Computed values

Within r²SCAN, a random mixed crystal of Ba₀.₃₆₉Sr₀.₆₃₁O (Fm3̄m) is found to have a V/N of 18.7 Å³/atom. ordered Mg₀.₂₅Cd₀.₂₅Zn₀.₅S (P4̄2m) (+2% equibiaxial strain in (001)) was studied in HSE, where its V/N equals 22.2 Å³/atom. Within GGA-PBEsol, the Zr-Cd-Cu compound ZrCdCu (P6̄m2) is found to have a V/N of 17.3 Å³/atom. Within SevenNet-0 (machine-learned potential), Cd₂PbSiPAs₃ (P1) is found to have a V/N of 27.5 Å³/atom. the Ag-Ga compound Ag₃Ga₄ (C2/m) was studied in r²SCAN, where its V/N equals 17.9 Å³/atom. Cs4Mg3Br4Cl6 (Cmce) was studied in r²SCAN, where its V/N equals 32.2 Å³/atom. Within r²SCAN, TiMoN (titanium molybdenum nitride) (P4/nmm) is found to have a V/N of 11.8 Å³/atom. Within r²SCAN, the Mg-Ag-Sn compound Mg₂AgSn (P2₁/m) is found to have a V/N of 21.3 Å³/atom. the Ta-Mn-Co compound Ta₆Mn₅Co (Immm) was studied in r²SCAN, where its V/N equals 14.2 Å³/atom. Within SOGGA, the Ti-Nb-Mo-Ni compound Ti₇NbMo₂Ni₂ (I4mm) is found to have a V/N of 14.9 Å³/atom. TaVP₂O₁₀ (P4mm) was studied in GGA-PBEsol, where its V/N equals 11.6 Å³/atom. Cs2MgCdAs2 (P-4m2) was studied in BEEF-vdW, where its V/N equals 33.4 Å³/atom. Within DFT-LDA, V5P2N (Pbam) is found to have a V/N of 11.0 Å³/atom. Ge(N2H6)F6·H2O (Pnma) was studied in r²SCAN+rVV10, where its V/N equals 8.0 Å³/atom. Experiment gives it a volume of 8.47 Å³/atom (diffraction). the Sr-Ni-Zn compound Sr₄NiZn₃ (Pmm2) was studied in r²SCAN, where its V/N equals 29.9 Å³/atom. Within GGA-PBEsol, Na2Ti3O7 (P21/m) is found to have a V/N of 12.0 Å³/atom. In the lab, Na2Ti3O7 (P21/m) shows a volume of 12.16 Å³/atom (diffraction). the Ta-Nb-Mo-W compound Ta₂Nb₄Mo₃W₃ (I4/mmm) was studied in r²SCAN, where its V/N equals 16.7 Å³/atom. Within GGA-PBEsol, Cr4CoNiB4 (Pmmm) (+1% biaxial strain in the (100) plane) is found to have a V/N of 8.7 Å³/atom. Within r²SCANh, chalcopyrite AgAlS₂ is found to have a V/N of 21.2 Å³/atom. Experimentally, AgAlS2 (I-42d) has a volume of 20.80 Å³/atom (diffraction). the Ba-Ag-Sn compound BaAg₂Sn₃ (P6/mmm) was studied in r²SCAN, where its V/N equals 27.0 Å³/atom. Within r²SCAN, BaPt2Zn3 (Cmcm) is found to have a V/N of 19.8 Å³/atom. NaAgZn₂F₆ (sodium silver zinc fluoride) (P4/mmm) was studied in GGA-PBEsol, where its V/N equals 12.7 Å³/atom. Zr₃Sb (zirconium antimonide) (Pm3̄m) was studied in DFT-LDA, where its V/N equals 21.0 Å³/atom. Within HSE, Ba₂SrTeO₆ (R3̄) is found to have a V/N of 15.8 Å³/atom. CaRh₄P₂ (calcium rhodium phosphide) (P4₂/mnm) was studied in r²SCAN, where its V/N equals 15.0 Å³/atom. Within GGA-PBEsol, KAg3HfTe4 (P-43m) is found to have a V/N of 33.8 Å³/atom. Within r²SCAN, a random mixed crystal of Ru₀.₇₅Ir₀.₂₅O₂ (P4₂/mnm) is found to have a V/N of 10.5 Å³/atom. Within r²SCAN+U+rVV10, Ta₂VO₇ (tantalum vanadium oxide) (C2) is found to have a V/N of 13.1 Å³/atom. Within r²SCAN, Y₃ZrO (yttrium zirconium oxide) (Pm3̄m) is found to have a V/N of 23.3 Å³/atom. Within r²SCAN, ordered MgIn₀.₇₅Al₀.₂₅ (P4/mmm) is found to have a V/N of 22.0 Å³/atom. Within r²SCAN+rVV10, La5YSe6 (C2/m) is found to have a V/N of 27.3 Å³/atom. Within r²SCAN+U+rVV10, TlPbMnBr₅ (thallium lead manganese bromide) (C2/c) is found to have a V/N of 35.4 Å³/atom.